First-principles data

Crystal  Space group  Case  Method  Remark  Result  measured
orthorhombic BiCr₂TaO₈  Cmmm, orthorhombic  -  r2SCAN+U  -  Curie Weiss temperature -23 K  -
monoclinic Nd₃GdAl₄O₁₂  Pm, monoclinic  -  r2SCAN, with HSE06's ε∞  -  static permittivity 21  -
ordered Hf₀.₅Zr₀.₅O₂  Pmn2₁, orthorhombic  +3% uniaxial strain along [100], other dimensions held  DFT-PBEsol  -  static permittivity 30  Hf0.5Zr0.5O2 (ferroelectric orthorhombic, Pca21): static permittivity 40 (film, 10 nm, C-V measurement)
orthorhombic MnTi₂NbO₈  Cmmm, orthorhombic  -  r2SCAN+U  -  bulk modulus 207 GPa  -
monoclinic SnTeS₄  C2/m, monoclinic  2D sheet, 1 layer  HSE12  -  theoretical band gap 1.6 eV  -
trigonal CdZn₅Se₂Te₄  P3m1, trigonal  -  DFT-PBEsol  -  elastic Debye temperature 219.6 K  -
orthorhombic Yb₂PdGe₆  Cmce, orthorhombic  -  DFT-r2SCAN  -  field gradient Vzz (Pd) -4.95 ×10²¹ V/m²; field gradient's asymmetry (Pd) 0.22; quadrupole coupling size (Pd) 79.0 MHz; highest NQR line (Pd) 23.5 MHz  -
InAlO₃  R-3c, rhombohedral  disordered solid solution  DFT-HSE06  -  theoretical band gap with spin-orbit coupling 4.12 eV  -
Y2SbO2  I4/mmm  -  DFT-HSE06  -  lowest optical phonon at the zone centre (negative if imaginary) 67.13 cm⁻¹  -
trigonal Ba₇Al₁₃  P-3m1, trigonal  -  DFT-r2SCAN  has imaginary modes; without LO-TO splitting  top optical phonon 311 cm⁻¹  -
triclinic NaCaFe₂Cl₈  P-1, triclinic  -  r2SCAN+U+rVV10  -  energy above hull 119 meV/atom; density 2.37 g/cm³  -
tetragonal SrAu₂Ga₂ (001) surface  P4/nmm, tetragonal  terminated by half a layer of Sr over Ga and, on the other side, terminated by half a layer of Sr over Au  DFT-r2SCAN  -  mean surface energy 0.98 J/m²; mean tensile surface stress averaged over directions -0.3 N/m  -
tetragonal Ga₂Sn₂Bi  P4/mbm, tetragonal  -  DFT-PBEsol  -  volume 24 Å³ per atom  -
monoclinic bismuth tetratitanate  C2/c, monoclinic  nitrogen atom occupying an oxygen lattice site, site 8f at 0.18 0.26 0.72  r2SCAN with HSE06 band edges  -  zero phonon line (electron capture at charge 0) 2.41 eV; relaxation energy (electron capture at charge 0) 0.95 eV; mean phonon energy (electron capture at charge 0) 49 meV; lower bound on the Huang Rhys factor (electron capture at charge 0) 19.2; classical barrier to nonradiative capture (electron capture at charge 0) 0.56 eV; emission peak if radiative (electron capture at charge 0) 1.46 eV  -
rhombohedral Ra₂Mg(BO₃)₂  R-3m, rhombohedral  -  DFT-r2SCAN  -  energy of formation -2.9 eV per atom  -
tetragonal CaCu₆As₂  P4/mmm, tetragonal  -  DFT-r2SCAN  -  absorption of a small sphere in water (400 to 700 nm) 22 μm²/μm³; absorption of a small sphere in water (700 to 1350 nm) 8.1 μm²/μm³  -
rhombohedral uranium monobismuthide  R-3m, rhombohedral  -  DFT-PBEsol  -  electron phonon coupling lambda (carriers by spin, minority) 0.18; transport electron phonon coupling (carriers by spin, minority) 0.21  -
tetragonal BiNiTaO₆  P4₂nm, tetragonal  -  r2SCAN+U  -  mean spins with what they induce (Ni) 2 μB  -
TiP2O6F2  P-3  -  r2SCAN+rVV10  -  electron density of states mass 8.7 m_e; effective density of conduction states at 300 K 6.4e+20 per cm³; distance to the next conduction band 0.05 eV; hole mass 6.2 m_e; hole density of states mass 20 m_e; effective density of valence states at 300 K 2.3e+21 per cm³  -
Zr2Co2Li  Immm  -  SOGGA  -  density of states within about 0.4 eV of the Fermi level 0.831 states/eV per atom  -
orthorhombic NbW₂  Cmme, orthorhombic  -  BLYP  -  density of states within about 0.2 eV of the Fermi level 0.514 states/eV per atom  -
orthorhombic Cu₃VTe₂S₂  Cmm2, orthorhombic  -  r2SCAN shifted to the HSE06 gap  -  refractive index at 589 nm (along a) 4.84; refractive index at 589 nm (along b) 4.20; refractive index at 589 nm (along c) 4.46  -
monoclinic Sr₂MgAlIn₂  Cm, monoclinic  +1.5% uniaxial strain along [010]  PET-OMAD-S (machine-learned potential)  -  volume 28 Å³ per atom  -
monoclinic Zr₃Ru₂Ga₄  C2/m, monoclinic  -  DFT-r2SCAN  -  states at the Fermi level per eV per atom of its element (Zr 4d) 0.86; states at the Fermi level per eV per atom of its element (Ru 4d) 0.92; states at the Fermi level per eV per atom of its element (Ga 4s) 0.024; states at the Fermi level per eV per atom of its element (Ga 4p) 0.27  -